* AlLiS2 (P2_12_12_1): r2SCAN average volume per atom 20 Å3/atom
* ordered InSb0.5P0.5 (P-4m2): revTPSS average volume per atom 30 Å3/atom
* CaSiO3 (R-3c): rSCAN average volume per atom 14 Å3/atom; vs measured: CaSiO3 (P-1): volume 12.56 Å³/atom (diffraction)
* MgBi4Te7 (P-3m1): r2SCAN+rVV10 average volume per atom 34 Å3/atom
* Al2Ru (I4/mmm): LDA average volume per atom 13 Å3/atom
* NbWMo2Se8 (P3m1), at 4 GPa: PBE+D3(BJ) average volume per atom 19 Å3/atom
* Al2ScInN4 (R-3m): PBEsol average volume per atom 10 Å3/atom
* Pt6PrB2 (P6/mmm): r2SCAN+rVV10 average volume per atom 17 Å3/atom
* B2 AlCo: PET-OMat-S (machine-learned potential) average volume per atom 12 Å3/atom
* BiSr4Br5 (Immm): r2SCAN+rVV10 average volume per atom 36 Å3/atom
* ZnBaAsP (P4/nmm): r2SCAN+rVV10 average volume per atom 23 Å3/atom
* GdWB3 (P21/m): r2SCAN average volume per atom 12 Å3/atom
* PdSrBaO3 (Imm2): r2SCAN average volume per atom 16 Å3/atom
* BaMg4Si2 (P42/mnm): PBE average volume per atom 24 Å3/atom
* 3C-SiC (F-43m), at 8 GPa: PBEsol average volume per atom 10 Å3/atom; vs measured: SiC (F-43m) at ambient pressure: volume 10.35 Å³/atom (diffraction)
* LiAgRuF6 (C2/c): r2SCAN average volume per atom 13 Å3/atom
* CaRaSbH (P4/nmm): r2SCAN+rVV10 average volume per atom 29 Å3/atom
* gamma-MoC (P-6m2), -1.5% uniaxial strain along [11-20]: PBEsol average volume per atom 10 Å3/atom
* MoNb (P2_1/m): PBEsol average volume per atom 16 Å3/atom
* rock-salt ScAs, +2.4% biaxial strain in the (001) plane: PBE average volume per atom 22 Å3/atom; vs measured: unstrained ScAs (Fm-3m): volume 20.39 Å³/atom (diffraction)
* Mg(OH)2·H2O (Cc): r2SCAN+D3 average volume per atom 7 Å3/atom
* Ga4PN3 (P3m1): PET-OMAD-S (machine-learned potential) average volume per atom 13 Å3/atom
* In2Bi2P2Se3 (R3m): rev-vdW-DF2 average volume per atom 28 Å3/atom
* MnAs2 (C2/m): r2SCAN average volume per atom 17 Å3/atom
* SrC2-I: r2SCAN average volume per atom 19 Å3/atom; vs measured: volume 19.09 Å³/atom (diffraction)
* WSrO4 (P6_222): r2SCAN average volume per atom 20 Å3/atom
* orthorhombic BaBr2 (Pnma): r2SCAN+rVV10 average volume per atom 34 Å3/atom; vs measured: volume 33.90 Å³/atom (diffraction)
* Cr2TbLiO8 (P-4n2): r2SCAN average volume per atom 15 Å3/atom
* Gd3CHSe2 (R3m): PBE average volume per atom 19 Å3/atom
* Co2Mn2B (Ibam): r2SCAN average volume per atom 11 Å3/atom
* InTlS2 (I-4m2): r2SCAN average volume per atom 26 Å3/atom; vs measured: InTlS2 (P63/mmc): volume 23.63 Å³/atom (diffraction)
* MgMo2Pt (F-43m): r2SCAN average volume per atom 16 Å3/atom